DFT results

monoclinic HfO2 [P21/c], Si on Hf's site next to Zr on Hf's site; PBE0 (remark: some electrons of Si_Hf–Zr_Hf(-2) may be the host's own; some electrons of Si_Hf(-2) may be the host's own); complex binding energy (energy cost of separating the pair) for (Si_Hf-Zr_Hf)′′ from Si_Hf′′ + Zr_Hf^×: 0.03 eV
Ni6BaAs2 [P4/mmm]; r2SCAN + SOC; spin magnetization: 0.17 T
C15 Ru2Np; r²SCAN; C11: 187 GPa; C12: 158 GPa; C44: 38.4 GPa
Te4O9(0001) grown on BeO(0001)A; r2SCAN+rVV10; work of separation: 0.75 J/m^2; minimum distance across the interface d_min: 2.36 Å; potential step due to the interface dipole: 0.62 eV
TlAlK2I6 [R3], with the lattice vectors of K2ScTlI6; HISS; calculated energy band gap: 2.98 eV
MnCoAl2 [P4/mmm], (001) surface, ending in Mn over Al and, on the other side, ending in Al over Co; r²SCAN; average surface energy: 1.87 J/m^2; average of the principal surface stresses (mean of both faces, tension positive): -0.9 N/m
Hg2GeTe4 [I-4]; r2SCAN+rVV10; calculated energy band gap: 0.40 eV; vs experimental value: band gap 0.4 eV (polycrystal, Goldsmid-Sharp estimate from the measured Seebeck maximum)
Tl3ErBi2Se6 [C2/m]; r2SCAN+rVV10; V/N: 29.0 Å3/atom